DFT results

[r²SCAN with HSE06 band edges] orthorhombic VMgCuO4 [Cmcm, #63], Va(Cu) (remark: further charges may be stable): charge-state transition level (−/0) referenced to the VBM = 0.54 eV, charge-state transition level (−/0) under the CBM = 2.10 eV
[r2SCAN] CaLa2Ag2Al7 [R-3m]: Re ε_r at 633 nm wavelength = -4.3, ε_2 at 633 nm = 29
[PBE0] trigonal CsTa3O12Se2 [P-3m1, #164], on the r2SCAN structure: calculated minimum direct energy gap = 4.94 eV
[r2SCAN] MnNi2Pd6 [C2/m]: plasma energy = 4.44 eV, Fermi velocity v_F (rms) = 4.47 ×10⁵ m/s, product of resistivity and mean free path = 14.6 ×10⁻¹⁶ Ω m², lowest plasma frequency ω_p = 4.32 eV, highest plasma frequency ω_p in any direction = 4.67 eV, ρλ along the most favorable axis = 13.6 ×10⁻¹⁶ Ω m²
[r²SCAN+U] monoclinic WSrF5 [C2/c, #15] (remark: without LO-TO splitting): highest optical phonon frequency at Γ = 583 1/cm
[PBEsol] orthorhombic ordered KNa0.5Li0.5S0.5Se0.5 [Pmm2, #25]: isotropic shear modulus μ (Hill approximation) = 13.93 GPa, Hill Young's modulus E_H = 35.42 GPa, Poisson's ratio from the Hill-averaged bulk and shear moduli = 0.271, aggregate compressional wave velocity V_P = 4.258 km/s, speed of sound (shear waves, polycrystal) = 2.387 km/s
[SCAN] cubic RuMg2H6 [Fm-3m, #225], (1 1 1) surface, 15.2 Å film: E_vac − E_CBM = 1.99 eV
[r2SCAN] CaNi2Si3 [Cmcm]: volume-normalized absorption cross section of a small nanosphere in water (400–700 nm) = 15 μm²/μm³, volume-normalized absorption cross section of a small nanosphere in water (700–1350 nm) = 4.5 μm²/μm³
[HSE06] trigonal Ra3Si6O12N2 [P-3, #147]: calculated minimum direct energy gap = 6.32 eV, calculated band gap with SOC = 5.99 eV, calculated SOC-corrected minimum direct gap = 6.31 eV
[r2SCAN] orthorhombic TaSc2N3 [Pnma, #62]: compression modulus = 263 GPa
[r²SCAN+rVV10] monoclinic PtSeS [C2/m, #12], at 300 K: lattice heat conductivity = 58 W/(m·K), isotopically pure lattice thermal conductivity = 61 W/(m·K), lattice contribution to the thermal conductivity with 100 nm grains = 19 W/(m·K), lattice thermal diffusivity = 33 mm²/s, volumetric heat capacity at constant volume = 1.76 MJ/(m³ K), heat-capacity-weighted anharmonic phonon linewidth as a percentage of frequency = 0.25
[r2SCAN] monoclinic Cu5Te2S2 [C2/m, #12]: unscreened free-electron (Drude) plasma energy = 2.36 eV, minimum unscreened plasma energy over polarizations = 1.42 eV, energy of the lowest-lying plasmon = 16.95 eV, −ε′/ε″ (633 nm) = 0.14, fraction of incident sunlight absorbed by an opaque specimen = 61 %, T_lum (film thickness 10 nm) = 55 %
[r²SCAN and r²SCAN+rVV10] HgZnSeS [R3m]: ion-clamped dielectric constant = 7.93, ε_ionic = 6.22, optical index n = 2.82, birefringence = 0.062, sub-gap reflectivity R = 0.227, electronic part of the polarisability (α_el) = 15.9 Å³ per formula unit
[r²SCAN+rVV10] tetragonal Cd2PI [I-42d, #122]: formation energy = -0.35 eV atom⁻¹
[HSE06] cubic ordered Mg0.75Zn0.25Se [P-43m, #215], H(i): charge-state transition level (−/+) referenced to the VBM = 1.98 eV, charge-state transition level (−/+) under the CBM = 1.27 eV
[r2SCAN] amorphous SiO2/largely crystalline HfO2 with an oxide layer of 50% P and 50% Zr (remark: a learned potential made the glass): gate threshold voltage shift = -0.347 V, change in thickness on adding the layer = 3.283 Å, (E − E_crystalline oxide) per cation = -0.268 eV
[r²SCAN+U] monoclinic U3ScBa4O12 [C2/m, #12]: V/N = 16.4 Å^3/atom
[r2SCAN] orthorhombic Gd2CN3I [Cmmm, #65], (0 4 1) surface: surface formation energy = 0.74 J/m2
[r2SCAN] orthorhombic Zn5Cu4Zr2 [Fmmm, #69]: unscreened free-electron (Drude) plasma energy = 3.10 eV, minimum unscreened plasma energy over polarizations = 2.30 eV, energy of the lowest-lying plasmon = 13.22 eV, −ε′/ε″ (633 nm) = 0.31, fraction of incident sunlight absorbed by an opaque specimen = 38 %, T_lum (film thickness 10 nm) = 22 %
[r²SCAN+DMFT at 600 K with U = 7.1 eV, J = 0.4 eV and a fixed double counting, paramagnetic] orthorhombic GaFeGe [Fddd, #70], u: 7.1, j: 0.4, double counting: fixed, bands: r2scan, kelvin: 600: DMFT gap in the paramagnetic phase = 0.0 eV, DMFT long-time local moment along one axis in the paramagnetic state, maximum over sites = 0.52 μB, largest equal-time local moment ⟨m_z²⟩^(1/2) from dynamical mean-field theory (DMFT) = 1.65 μB
[PBEsol] orthorhombic AlYO3 [Pmc21, #26]: lowest zone-centre optic mode frequency (negative when imaginary) = 118.1 1/cm, orientationally averaged electronic relative permittivity ε_r,∞ = 4.016, κ_l,avg (300 K) = 9.069 W/(m·K), orientation-averaged phonon thermal conductivity at 300 K for isotopically pure material = 9.072 W/(m·K), directionally averaged long-wavelength refractive index = 2.004 [measured: AlYO3 (Pnma): refractive index 1.95 (single crystal, at 370 nm, Ce-activated); AlYO3 (orthorhombic distorted perovskite (Pbnm), Pnma): electronic permittivity 3.677 (single crystal, along a, 300 K, spectroscopic ellipsometry); AlYO3 (orthorhombic, Pnma): thermal conductivity 11 W/(m K)]
[HSE06 + SOC] orthorhombic CuS [Cmcm], holes: S at carrier concentration 1e+18 cm⁻³ and T = 900 K = 16 uV/K, S at carrier concentration 1e+19 cm⁻³ and T = 900 K = 16 uV/K, S at carrier concentration 1e+20 cm⁻³ and T = 900 K = 16 uV/K, S at carrier concentration 1e+21 cm⁻³ and T = 900 K = 13 uV/K
[r2SCAN] hexagonal In3ZnHf5 [P63/mcm, #193]: average QTAIM charge of Hf = 1.06 e, average QTAIM charge of Zn = -1.10 e, average QTAIM charge of In = -1.40 e
[r2SCAN] orthorhombic Ag2Ca [Imma, #74], -1.5% biaxial strain in the (010) plane: V/N = 22.6 Å^3/atom [measured: unstrained Ag2Ca (Imma): volume 23.05 Å³/atom (diffraction)]
[r2SCAN] tetragonal Ru2PrP2 [I4/mmm, #139]: volume-normalized absorption cross section of a small nanosphere in water (400–700 nm) = 16 μm²/μm³, volume-normalized absorption cross section of a small nanosphere in water (700–1350 nm) = 7.7 μm²/μm³
[r2SCAN] tetragonal CoTi4Si [P4/mcc, #124]: number of 3d electrons per titanium atom in filled states = 2.9, band center ε_3d − E_F of occupied Ti states = -1.39 eV, number of 3d electrons per cobalt atom in filled states = 7.9, band center ε_3d − E_F of occupied Co states = -2.16 eV, number of 3p electrons per silicon atom in filled states = 3.2, band center ε_3p − E_F of occupied Si states = -3.35 eV
[HSE06 + SOC] cubic AuBa2Sb [Fm-3m, #225], hole transport: highest power factor normalised by the relaxation time at 300 K = 27 ×10¹⁰ W/(m K² s), highest power factor normalised by the relaxation time at 600 K = 78 ×10¹⁰ W/(m K² s), highest power factor normalised by the relaxation time at 900 K = 120 ×10¹⁰ W/(m K² s)
[r2SCAN] monoclinic ordered Y2As0.5Sb0.5Bi [P2/m, #10], on the lattice of Sc4AsSbBi2 (remark: without LO-TO splitting): highest optical phonon frequency at Γ = 232 1/cm
[HSE06] glassy O62.5Al25Si12.5, Cu(i), mean over sites (remark: this method missed its lab check; a learned potential made the glass; HSE06 spreads holes too much in silica): +2 → +1 charge transition level above the valence band top, atoms fixed in the relaxed structure of charge state +2 = 3.00 eV, vertical trap depth below the conduction band edge for q = +2 → +1 = 2.74 eV, 0 → +1 charge transition level above the valence band top, atoms fixed in the relaxed structure of charge state 0 = 2.40 eV, vertical trap depth below the conduction band edge for q = 0 → +1 = 3.34 eV, 0 → -1 charge transition level above the valence band top, atoms fixed in the relaxed structure of charge state 0 = 5.69 eV, vertical trap depth below the conduction band edge for q = 0 → -1 = 0.08 eV
[r2SCAN] orthorhombic Ni8FeSi2 [Immm, #71]: main component V_zz of the EFG tensor at Fe = -0.63 ×10²¹ V/m², asymmetry parameter of the electric field gradient at Fe = 0.01, main component V_zz of the EFG tensor at Si = -1.25 ×10²¹ V/m², asymmetry parameter of the electric field gradient at Si = 0.72
[r2SCAN] LaZn3As3 [Ama2]: energy above the convex hull = 9 meV atom⁻¹, cohesion energy = 3.14 eV atom⁻¹, volumetric mass density = 5.94 g cm⁻³
[r2SCAN] tetragonal Rh5FeSc2B2 [P4/mbm, #127]: volumetric mass density = 8.65 g cm⁻³, formation energy with respect to competing phases = -52 meV atom⁻¹, cohesion energy = 6.04 eV atom⁻¹, total DOS at the Fermi energy = 0.27 per eV per atom